Simulation summary

sphalerite-type CdTe by PBEsol (remark: doubtful) -> mean electronic dielectric constant ε_∞ 9.679, n_avg (long-wavelength limit, mean over directions) 3.111; vs lab value: electronic permittivity 7.21 (sphalerite), refractive index 2.6 (at 10000 nm)
K2Sb2Al2O7 (space group P-3m1, No. 164) by r2SCAN+rVV10 -> conduction-band effective mass 0.65 m_e
TaNbMo (space group P3m1, No. 156) by AM05 -> electronic DOS in a window of about ±0.2 eV centered on the Fermi energy 0.904 states/eV per atom
Ga2S3 (space group R-3c, No. 167) by PBEsol -> average volume per atom 18.0 A^3/atom; vs lab value: Ga2S3 (Cc): volume 21.34 Å³/atom (294 K, diffraction)